Computed values

We ran DFT-r2SCAN on CdPbS₂ [R-3m, no. 166] and found that its energy above the hull (EAH) is 56 meV/atom, its cohesive energy of the solid is 3.13 eV per atom, its volumetric mass density is 6.84 g/cm^3 and its formation energy E_f calculated with spin–orbit coupling (SOC) is -0.619 eV per atom.
When p-type conduction in barite-type perchlorate of potash is calculated with r2SCAN + spin-orbit coupling (remark: The holes are so heavy that they may hop rather than move in bands, which the calculation assumes), the thermoelectric power at 900 K and a carrier density of 1e+18 cm⁻³ is 922 μV/K, the thermoelectric power at 900 K and a carrier density of 1e+19 cm⁻³ is 724 μV/K, the thermoelectric power at 900 K and a carrier density of 1e+20 cm⁻³ is 525 μV/K and the thermoelectric power at 900 K and a carrier density of 1e+21 cm⁻³ is 327 μV/K.
We ran DFT-r2SCAN on Cu4O(AsO4)2 [P-1] and found that its atomic volume is 12.1 Å³ per atom. In experiments on it, the volume is 12.00 Å³/atom (diffraction).
We ran r2SCAN with HSE06 band edges on a vacancy on the O sublattice in ordered Hf₀.₅Zr₀.₅O₂ [Cmmm, no. 65] (crystallographic position 4j, x/a = 0, y/b = 0.19, z/c = 0.5) (remark: further charges may be stable) and found that its ZPL position for hole capture by a center of charge +1 is 3.46 eV, its mean energy of the phonons coupled to hole capture by a centre of charge +1 is 52 meV and its free-to-bound emission peak (radiative hole capture, initial q = +1) is 2.42 eV.
We ran DFT-r2SCAN on Ca2CuAu4Ge3 [P-4m2] and found that its Cu 3d orbital occupancy per atom is 9.8, its barycentre of the filled part of the Cu 3d band referenced to the Fermi energy is -2.49 eV, its Au 5d orbital occupancy per atom is 9.6, its barycentre of the filled part of the Au 5d band referenced to the Fermi energy is -5.26 eV, its Ge 4s orbital occupancy per atom is 1.7 and its barycentre of the filled part of the Ge 4s band referenced to the Fermi energy is -8.85 eV.
We ran r2SCAN+rVV10 on B₂Se₄Zn [Pc, no. 7] and found that its theoretical band gap is 2.49 eV.
We ran DFT-r2SCAN on AlCd₂CuS₄ [I-4, no. 82] and found that its lowest optical-branch frequency at the BZ center (negative for an imaginary mode) is 62.57 1/cm.
When C₄CoNb₃ [Pm-3m, no. 221] is calculated with DFT-r2SCAN, the ΔE_f is -0.26 eV per atom.
We ran r2SCAN+rVV10 on AuBa₂CuP₂ [P-6m2, no. 187] and found that its modulus of rigidity is 37.4 GPa, its tensile modulus is 94.5 GPa, its Poisson ratio is 0.27, its volumetric mass density is 6.80 g/cm^3, its K is 66.9 GPa and its A_U is 0.07.
We ran DFT-r2SCAN on bytízite (Cu₃SbSe₃) and found that its b-axis hole effective mass is 0.32 m₀, its c-axis hole effective mass is 1.1 m₀ and its a-axis hole mass m_h,a is 1.4 m₀.
We ran DFT-HSE06 on the (100) surface of SrAg2GeSi [I4mm] (6.6 Å film) (remark: doubtful: it includes the strain energy of another functional's geometry) and found that its specific surface energy is 0.96 J/m^2.
We ran DFT-r2SCAN on Nd2Mn3Cu9As7 [P-6] and found that its volume-normalised absorption cross-section of a small spherical particle in water over 400–700 nm is 12 μm²/μm³ and its volume-normalised absorption cross-section of a small spherical particle in water over 700–1350 nm is 2.9 μm²/μm³.
We ran DFT-r2SCAN on Zr4Ta3 [I4/mmm] and found that its ΔE_f is 0.14 eV per atom.
When Fm-3m RbF(100) on P-43m Cu3TaSe4(100) is calculated with r2SCAN+rVV10 with HSE06 band edges, the band offset VBM(RbF) − VBM(Cu₃TaSe₄) is -2.95 eV and the band offset CBM(RbF) − CBM(Cu₃TaSe₄) is 2.39 eV.
We ran DFT-HSE06 on Br₆KPbPm [P-31c, no. 163] (remark: 4f levels left out) and found that its theoretical band gap is 5.03 eV.
We ran r2SCAN+rVV10 shifted to the HSE06 gap on GaHgInSe₄ [I-4, no. 82] and found that its ordinary-ray index of refraction at a wavelength of 589 nm is 3.12 and its n_c(589 nm) is 3.05.
When Cl₈Pb₃Ra [Pm-3m, no. 221] is calculated with r2SCAN+rVV10, the mean Ra Bader volume is 29.3 Å^3, the mean Pb Bader volume is 23.9 Å^3 and the mean Cl Bader volume is 30.4 Å^3.
We ran DFT-r2SCAN on F₂MnS₂Sr₂ [P-4m2, no. 115] and found that its electron effective mass for density of states calculations is 1.4 m₀, its effective density of states in the conduction band at 300 K is 4.2e+19 per cm³, its separation between the lowest conduction band and the next one of the same spin is 0.13 eV, its valence-band hole effective mass is 3.8 m₀, its valence band DOS mass is 6.7 m₀ and its N_v at 300 K is 4.4e+20 per cm³.
When MgO₂H₂ (0001) on top of InP (111)A, coincidence cell 2 is calculated with r2SCAN+rVV10, the separation work is 0.445 J/m^2, the minimum distance across the interface d_min is 2.31 Å and the interface dipole potential step ΔV is -2.17 eV.
When Fe3Co2Rh [P4/mmm] is calculated with DFT-r2SCAN, the B_0 is 202 GPa.
When a (1 0 0) slab of Al₈Cu₄Np [I4/mmm, no. 139] (top layer Al, then Al and 4 Cu) is calculated with DFT-r2SCAN, the electron work function is 4.46 eV.
We ran DFT-HSE06 on Ba₂HoO₆Re [Fm-3m, no. 225] (remark: 4f levels left out) and found that its theoretical band gap is 0.74 eV.
When a neutral vacancy on the Sn sublattice in ordered Ba₁.₅Ca₀.₅Sn [Ibam, no. 72] (Sn-rich regime) is calculated with DFT-r2SCAN, the formation energy of the unrelaxed defect is 3.02 eV.
When the (101) surface of Ti2Cu3 [I4/mmm] (ending in Cu over Cu and Cu) is calculated with DFT-r2SCAN, the electron work function is 4.27 eV.